DFT results

[r2SCAN meta-GGA] monoclinic potassium dicyanamide (space group P21/c): formation energy from the elements = -0.3 eV/atom
[r2SCAN+U] Sr4Nb3VO12 (space group Im-3m): shear modulus = 95.9 GPa, tensile modulus = 242 GPa, ν = 0.26, volumetric mass density = 5.60 g cm⁻³, bulk modulus −V(∂P/∂V) = 170 GPa, universal anisotropy factor A_U = 0.22
[HSE06 hybrid DFT] triclinic Li6Br2I3Cl (space group P1): calculated band gap E_g = 5.3 eV
[r2SCAN + spin-orbit coupling] Mn3GeN (space group I4/mcm): N orbital moment for magnetization along the c axis = -0.003 μB, m_orb(N) for M ∥ a = 0.000 μB
[r2SCAN meta-GGA] Ni2Ge on CdS(0001): areal energy density of the interface = 1.04 J m⁻²
[r2SCAN meta-GGA] orthorhombic Ca3Ni2Zn9 (space group Immm): stiffness matrix element C44 = 13.5 GPa, stiffness matrix element C55 = 40.2 GPa, stiffness matrix element C66 = 42.2 GPa
[r2SCAN meta-GGA] tetragonal TlLaCr2O8 (space group P4/nnc): m_h* (ab plane) = 4.4 m_e, m_h* (∥ c) = 2.7 m_e
[r2SCAN+U] triclinic Mn2GaCrO6 (space group P1): electric field gradient V_zz at Ga = 2.90 ×10²¹ V/m², η_Q(Ga) = 0.71, magnitude of the Ga quadrupole coupling constant = 12.0 MHz, max. NQR freq. (Ga) = 6.47 MHz, electric field gradient V_zz at Cr = 1.04 ×10²¹ V/m², η_Q(Cr) = 0.96
[r2SCAN meta-GGA] hexagonal ErPdPb (space group P-62m): shear modulus = 41.6 GPa, tensile modulus = 109 GPa, ν = 0.31, volumetric mass density = 12.1 g cm⁻³, bulk modulus −V(∂P/∂V) = 95.0 GPa, universal anisotropy factor A_U = 0.51
[a model fitted to full electron-phonon transport (PBEsol, on bands fitted to HSE06's, with spin-orbit coupling)] tetragonal Cd4BeTe5 (space group I-4): optimal orientation-averaged p-type S²σ from a model fitted to full e-ph matrix elements = 14 μW/(cm K²)
[r2SCAN meta-GGA] tetragonal Ca2Pt4Ge3Sb (space group P-4m2): electric field gradient V_zz at Ca = 0.78 ×10²¹ V/m², η_Q(Ca) = 0.28, magnitude of the Ca quadrupole coupling constant = 0.769 MHz, max. NQR freq. (Ca) = 0.163 MHz, electric field gradient V_zz at Sb = -14.4 ×10²¹ V/m², η_Q(Sb) = 0.00
[MS2] rhombohedral ZnSnSbBi (space group R3m) (remark: doubtful: it includes the strain energy of another functional's geometry): formation energy from the elements = 0.1 eV/atom
[DFT (PBEsol)] rhombohedral MoAlO2 (space group R-3m): mean density of states in a window of roughly ±0.2 eV centred on E_F = 0.255 states/eV per atom, mean magnitude of the group velocity on the Fermi surface = 6.684 10⁵ m/s
[r2SCAN+rVV10 with HSE06 band edges] Cmc21 Ag5SbS4(010) on P63/mmc BaAgP(11-20): valence-band edge of the film above that of the substrate = -1.14 eV, conduction-band edge of the film above that of the substrate = -0.399 eV
[r2SCAN meta-GGA] monoclinic Sr2PdIrO6 (space group C2/m), evaluated at temperature T = 300 K: frequency below which phonons contribute 50% of κ_L = 51 1/cm, frequency below which phonons contribute 90% of κ_L = 141 1/cm
[r2SCAN meta-GGA] monoclinic Y5Co4Al3 (space group Pm): maximum local magnetic moment = 1.43 μB, magnetisation μ_0M = 0.00 T, magnitude of the spin polarization at the Fermi level = 5 %
[r2SCAN+rVV10 with HSE06 band edges] GeS2 (space group P42/nmc), Ge vacancy: E_ZPL (hole capture, initial charge -1) = 1.41 eV, classical hole capture barrier (q = -1) = 0.03 eV
[NEVPT2] trigonal Mg3Ga2Te4O18 (space group P321): Ni(II) ³T2 crystal-field band energy = 0.82 eV, Ni²⁺ ³T_1(F) absorption band energy = 1.41 eV, energy of the ³T_1(³P) absorption band of Ni²⁺ = 3.08 eV
[r2SCAN + spin-orbit coupling] InSbTe3 (space group P21/m) (remark: The undoped crystal's own electrons and holes change the coefficient by 10 μV/K or more up to 10²⁰ per cm³ at 300 K, up to 10²¹ at 600 K and up to 10²¹ at 900 K, and the second set's often at heavier doping and lower temperature too. Those values, of which some even have their sign reversed, hang on the overlap, and on giving electrons and holes the same relaxation time. r2SCAN can close a real gap. HSE06 gives these bands no gap): undoped Seebeck coefficient along the third-best conducting direction at 300 K = 17 μV K⁻¹, undoped Seebeck coefficient along the third-best conducting direction at 600 K = 1 μV K⁻¹, undoped Seebeck coefficient along the third-best conducting direction at 900 K = -23 μV K⁻¹
[r2SCAN meta-GGA] rhombohedral TiCo3 (space group R-3m): volume per atom = 12 Å3/atom; vs experiment: TiCo3 (Pm-3m): volume = 11.80 Å³/atom (diffraction)
[r2SCAN+rVV10 shifted to the HSE06 gap] monoclinic Ca2Ag3Cl8 (space group C2/m): calculated absorption edge offset above E_g = 0.01 eV, lowest photon energy with direct absorption coefficient α_dir ≥ 10 μm⁻¹ = 0.65 eV, coefficient of direct absorption for 589 nm light = 9.9 per μm, ideal solar conversion efficiency of a 0.5 micron thick PV cell without phonon-assisted absorption = 18.5 %
[r2SCAN meta-GGA] hexagonal Zr4W3 (space group P6/mmm): D(E_F) with spin-orbit interaction = 0.81 per eV per atom, cohesive energy per atom with spin-orbit coupling (SOC) = 6.41 eV/atom
[DFT (PBEsol)] Li2SiSSe2 (space group Imm2): volume per atom = 21 Å3/atom
[r2SCAN meta-GGA] Sc6GeSe2S3 (space group C2/m): stiffness matrix element C46 = 21.0 GPa
[Stillinger-Weber (force field)] tetragonal Cd5S3Te2 (space group I-4m2): wavenumber of the lowest-lying optical phonon at the Brillouin zone centre (negative if imaginary) = 51.11 1/cm
[mTASK] Li4Sr4As3P (space group Pm): electron band mass = 0.53 m_e
[r2SCAN meta-GGA] monoclinic RbCrUO6(OH)·H2O (space group P21/c): calculated band gap E_g = 2.5 eV
[r2SCAN meta-GGA] D022 MoNi3 (space group I4/mmm): a-axis length = 3.544 Å, lattice constant c = 7.359 Å
[r2SCAN + spin-orbit coupling] tetragonal ScMnCu4Al2 (space group P4/mmm): anisotropy constant K = -0.10 MJ/m³, MAE = -0.072 meV per magnetic atom, spin magnetization = 0.39 T
[r2SCAN+rVV10] Pm-3m TiIr3(111) on P21/c MoO2(010): work of separation = 2.84 J m⁻², shortest interatomic distance across the interface = 1.87 Å, work function of the film minus that of the substrate = -1.14 eV
[r2SCAN meta-GGA] monoclinic InAl2GaAs2Sb2 (space group Pm), (010) in-plane biaxial strain of +0.75%: wavenumber of the lowest-lying optical phonon at the Brillouin zone centre (negative if imaginary) = 45.21 1/cm
[r2SCAN+rVV10] triclinic TlAuH2F8 (space group P-1): calculated direct gap E_g,dir with spin-orbit coupling included = 0.84 eV